Computed values

At the r2SCAN level, RbAc2CuTeSe3 (No. 63) shows a cell volume per atom of 33.3 Å^3/atom.

According to HSEsol, ordered Ba0.2Sr0.8O (No. 12) has a cell volume per atom of 17.4 Å^3/atom.

At the PET-OMat-S (machine-learned potential) level, HfZrCSi (P4/mmm) shows a cell volume per atom of 16.1 Å^3/atom.

Measurements on CdSe (P63mc) find a volume of 28.05 Å³/atom (diffraction). According to LDA, zinc-blende cadmium(II) selenide (No. 216) has a cell volume per atom of 27.1 Å^3/atom.

At the rev-vdW-DF2 level, In2TaMoS4 (No. 187) shows a cell volume per atom of 21.0 Å^3/atom.

At the r2SCAN level, Al5MoN4 (No. 156) (without spin polarization) shows a cell volume per atom of 11.9 Å^3/atom.

At the r2SCAN level, cementite-type Cr3C shows a cell volume per atom of 9.7 Å^3/atom.

According to r2SCAN, TiOsO3Cl2 (Pmmm) (no spin) has a cell volume per atom of 16.5 Å^3/atom.

According to r2SCAN+rVV10, Mg3FeO4(OH) (No. 164) has a cell volume per atom of 9.6 Å^3/atom.

At the r2SCAN level, Rb5AuSn4 (Cm) shows a cell volume per atom of 48.2 Å^3/atom.

At the r2SCAN level, Li2NiH4 (No. 139) shows a cell volume per atom of 7.4 Å^3/atom.

In the lab, ThPb (I41/amd) shows a volume of 29.15 Å³/atom (diffraction). At the r2SCAN level, ThPb (No. 198) shows a cell volume per atom of 31.6 Å^3/atom.

According to r2SCAN+rVV10, LiThSb2 (P4/nmm) has a cell volume per atom of 25.6 Å^3/atom.

According to HSE06, KLa2NbO6 (No. 12) has a cell volume per atom of 15.8 Å^3/atom.

According to PW91, magnesium germanium nitride (MgGeN2) (No. 166) (under biaxial strain of -1.5% in the (0001) plane) has a cell volume per atom of 9.5 Å^3/atom.

At the r2SCAN level, CaMgOs2Si2 (No. 99) shows a cell volume per atom of 18.4 Å^3/atom.